Experimental results

Experiments find that YbAl2Ni (Cmcm, 16 atoms per cell, 293 K, diffraction) has a unit cell volume of 272.6 Å³.
Experiments find that K2NaCrF6 (elpasolite, Fm-3m, Z = 4, X-ray diffraction) has a unit cell volume of 564.8 Å³.
Experiment gives LuLiO2 (α-RELiO2 (α-FeLiO2 type), I41/amd, 16 atoms per cell) a unit cell volume of 190.9 Å³.
Experiment gives Na2C3O4N8H6 (P-1, Z = 2, 153 K, diffraction) a unit cell volume of 495.4 Å³.
Experiments find that CaAs4Rh6 (P-6m2, Z = 1, diffraction) has a unit cell volume of 168.6 Å³.
Experiments find that Mn3N2 (tetragonal, I4/mmm, 10 atoms per cell) has a unit cell volume of 107.3 Å³.
Experiments find that Cs2NaYF6 (Fm-3m, 40 atoms per cell, powder X-ray diffraction) has a unit cell volume of 742.9 Å³.
Experiment gives TmSb (NaCl type, Fm-3m, Z = 4) a unit cell volume of 225.1 Å³.
Experiments find that C16H10CoN12 (C2/m, 78 atoms per cell, 293 K, diffraction) has a unit cell volume of 917.8 Å³.
Experiments find that Sb2S3 (Pnma, Z = 4, diffraction) has a unit cell volume of 483.2 Å³.
Experiments find that TiH5C5Cl3 (P21/m, 28 atoms per cell, 296 K, diffraction) has a unit cell volume of 411.9 Å³.
Experiment gives Au2MnIn (L21, Fm-3m, 16 atoms per cell, 298 K) a unit cell volume of 293.3 Å³.
Experiments find that TmClO (R-3m, hexagonal axes, 18 atoms per cell, powder X-ray diffraction) has a unit cell volume of 331.3 Å³.
Experiments find that LaOFeAs (tetragonal, P4/nmm, Z = 2, 175 K) has a unit cell volume of 141.9 Å³.
Experiments find that YMnO3 (orthorhombic perovskite, Pnma, 20 atoms per cell, powder, Pbnm setting) has a unit cell volume of 225.8 Å³.
Experiment gives K2S5O16 (Pbcn, Z = 4, diffraction) a unit cell volume of 1453 Å³.
Experiment gives PuO2 (Fm-3m, 12 atoms per cell, 298 K) a unit cell volume of 157.1 Å³.
Experiment gives MgSc (CsCl type, Pm-3m, 2 atoms per cell, in two-phase alloy with 31.7 at.% Sc) a unit cell volume of 46.42 Å³.
Experiment gives MnF2 (rutile, P42/mnm, 6 atoms per cell) a unit cell volume of 78.6 Å³.
Experiment gives CaGePt (Pnma, Z = 4, diffraction) a unit cell volume of 235.1 Å³.
Experiments find that Fe (Im-3m, 2 atoms per cell, approximate) has a unit cell volume of 23.64 Å³.
Experiments find that C5H4O4N2 (P21, Z = 2, 293 K, diffraction) has a unit cell volume of 321.2 Å³.
Experiments find that Ti3Si (Ti3P type, P42/n, Z = 8) has a unit cell volume of 528 Å³.
Experiments find that GdRu2 (MgZn2 type, P63/mmc, 12 atoms per cell) has a unit cell volume of 214.2 Å³.